Computed values

crystal, symmetry, case, experiment, theory, remark, result
TlFeW2O8, P-3m1, -, -, r2SCAN with spin–orbit coupling, -, orbital contribution to the Fe magnetic moment with spins oriented along the a axis 0.003 Bohr magnetons
Zr4AuAg, P4/mmm, -, -, PBEsol, -, bulk modulus K 122 GPa
PdP2O6, Pmna, -, volume = 13.41 Å³/atom (diffraction), MACE-MPA-0 (machine-learned potential), -, volume 15 A^3/atom
cubic boron antimonide, -, -, -, HSE06 with spin-orbit coupling, -, "ΔE_g (smallest vertical gap minus band gap, HSE06 with SOC) 2.03 eV; HSE06 energy gap without minus with spin-orbit interaction 0.11 eV"
β-indium sulfide, -, -, -, r2SCAN with spin–orbit coupling, -, valence-band spin splitting Δ_v 0.00 meV; valence-band spin-splitting constant 0.00 eV Å; conduction band spin-splitting energy 0.00 meV; conduction-band spin-splitting constant α 0.00 eV Å
Zr4PdZn, P4/mmm, -, -, HSE06, without LO-TO splitting, highest Γ-point phonon frequency 216 cm^-1
Rb4AuI2Cl, P2/m, -, -, r2SCAN+rVV10, -, ΔE_hull 42 meV/atom; E_coh per atom 2.87 eV/atom; mass density 4.01 g/cm3; DFT+SOC formation energy -1.424 eV/atom
wurtzite aluminum nitride, -, Ca_Al defect, -, r²SCAN, -, (+1/0) charge transition level above the VBM 0.04 eV; (0/-1) charge transition level above the VBM 0.59 eV